1. In3Sn4P3S4 in P1: r²SCAN (remark: without LO-TO splitting) highest optical phonon frequency at Γ 338 cm^-1
2. zinc-blende AlAs in F-43m: rev-vdW-DF2 atomic volume 23.3 Å³ per atom; vs experiment: volume 22.67 Å³/atom (diffraction)
3. tetragonal PbTiO3, at 5 GPa: GLLB-SC calculated energy band gap 3.01 eV
4. Ba4TiSn3O12 in Im-3m: GGA-PBEsol effective mass of electrons 0.29 m_e
5. MoSi2-type Zr2Cu: r2SCAN+rVV10 plasmonic quality factor −ε_1/ε_2 at 633 nm 0.03, R(633 nm) 55 %, daylight transmittance at a film thickness of 10 nm 18 %, 633 nm reflectivity contrast between light polarizations 15 points, plasma frequency anisotropy ω_p,mid/ω_p,max along the principal axes 1
6. GaN doped with beryllium (10^19 atoms/cm³) and indium (10^19 atoms/cm³) and grown in 10^0 bar of hydrogen at 700 °C and anion share 1: VASP (PBEsol with hybrid band edges) (remark: hydrogen from H2 or its compound with the anion, whichever gives it the lower chemical potential) E_A − E_V 0.406 eV
7. BaAg2Hg2O4 in P4/nbm: r²SCAN mean κ_lat at room temperature with no phonon–isotope scattering (r2SCAN phonon BTE) 1.41 W m⁻¹ K⁻¹, four-phonon contribution to the total scattering rate of heat-carrying phonons at room temperature (BTE, r2SCAN) 16 %
8. In2AlP3 in I-4m2: LDA atomic volume 23.1 Å³ per atom
9. Al3PAs2 in P3m1, +1% biaxial strain in the (10-10) plane: GFN1-xTB (tight binding) E_strained − E_unstrained 1.622 meV/atom, mean in-plane normal stress in the tension-positive convention 1.194 GPa
10. delta′-NbN in P63/mmc: PET-MAD-S 1.6 (machine-learned potential) atomic volume 10.7 Å³ per atom; vs experiment: volume 10.55 Å³/atom (diffraction)
11. HfSeS in Pnma: GGA-PBE density ρ 6.54 g/cc, signed distance to the hull of all other phases (positive above) 63 meV/atom, cohesion energy 5.43 eV/atom
12. YBiO2Br2 in Pmma: r2SCAN+rVV10 electron effective mass for density of states calculations 0.71 m_e, m*_e along the lightest axis 0.44 m_e, m*_e along the heaviest axis 1.83 m_e, energy of the next band above the CBM at the same k-point, relative to the CBM 0.12 eV, hole density-of-states effective mass 2.08 m_e, lowest hole effective mass in any crystal direction 0.66 m_e